First-principles data

| formula | space group | theory | result | expt. |
|---|---|---|---|---|
| CuNbO₃ | No. 12 | HSE06 | computed smallest valence-to-conduction band separation at the same k-point 2.25 eV | smallest direct gap 2.09 eV (powder, diffuse reflectance) |
| YAu₂ScO₄ | No. 10 | HSE06 | computed smallest valence-to-conduction band separation at the same k-point 3.01 eV | - |
| K₂PbO₃ | No. 36 | HSE06 | computed smallest valence-to-conduction band separation at the same k-point 2.78 eV; bandgap calculated with spin–orbit coupling (SOC) 2.78 eV; volumetric mass density 4.94 g/cm3; ΔE vs. competing phases -31 meV atom⁻¹ | - |
| CsGeF₃ | No. 160 | r2SCAN | computed smallest valence-to-conduction band separation at the same k-point 4.32 eV | - |
| TeO₂ | No. 29 | r2SCAN | computed smallest valence-to-conduction band separation at the same k-point 3.83 eV; bandgap calculated with spin–orbit coupling (SOC) 3.73 eV | TeO2 (alpha-TeO2 (paratellurite), P41212): smallest direct gap 3.79 eV (powder, diffuse reflectance spectroscopy); TeO2 (amorphous): optical gap 3.79 eV (UV optical absorption) |
| Na2Ca3Al2F14 | I213 | HSE06 | computed smallest valence-to-conduction band separation at the same k-point 9.65 eV | - |
| NaCr₃O₆ | No. 15 | PBE | computed smallest valence-to-conduction band separation at the same k-point 0.91 eV | - |
| KCuF2 | I-42m | r2SCAN | computed smallest valence-to-conduction band separation at the same k-point 2.43 eV | - |
| CsRaBiThO₆ | No. 216 | HSE06 | computed smallest valence-to-conduction band separation at the same k-point 3.26 eV | - |
| Ra₃AsI₃ | No. 161 | r2SCAN+rVV10 | computed smallest valence-to-conduction band separation at the same k-point 1.81 eV | - |
| KAlTe₂ | No. 140 | HSE06 | computed smallest valence-to-conduction band separation at the same k-point 2.54 eV | - |
| LaAuO₃ | No. 12 | HSE06 | computed smallest valence-to-conduction band separation at the same k-point 3.65 eV; volumetric mass density 8.35 g/cm3; ΔE vs. competing phases 30 meV atom⁻¹ | - |